Compound & Symmetry & measured & Theory & Remark & Result \\
\hline
ordered Hf0.5Ti1.5N & Amm2 & - & PBEsol & - & volume 12.8 Å³/atom \\
Al2Cu3Te4I & I-4m2 & - & r2SCANh & - & magnetization M 0.00 μ_B/atom \\
WCoCuTlO6 & P1 & - & r2SCAN+U & the magnetic order is undecided & highest magnetic moment on any atom 2.57 μ_B; volume magnetization μ_0M 0.00 T; energy change from FM to the most stable non-FM ordering 0.0 meV per magnetic atom \\
PtTl2 & I4/mcm & - & PBE & - & mass per unit volume 14.28 g cm⁻³; decomposition energy (negative if stable) 13 meV per atom; cohesion energy 3.24 eV per atom; DOS at the Fermi level 0.38 per eV per atom \\
MgSiF6 & Fm-3m & - & PBE0 & - & volume 12.3 Å³/atom \\
MgVO3 & R3c & MgVO3 (Cmmm): volume = 13.88 Å³/atom (diffraction) & r2SCAN & - & volume 9.8 Å³/atom \\
Al2PaYC3 & P21/m & - & r2SCAN, from the Fermi surface & - & mean intraband plasma frequency 0.32 eV \\
ordered Cs0.75Li0.25Pb & Cmcm & - & r2SCAN & - & mass per unit volume 5.94 g cm⁻³; cohesion energy 2.27 eV per atom \\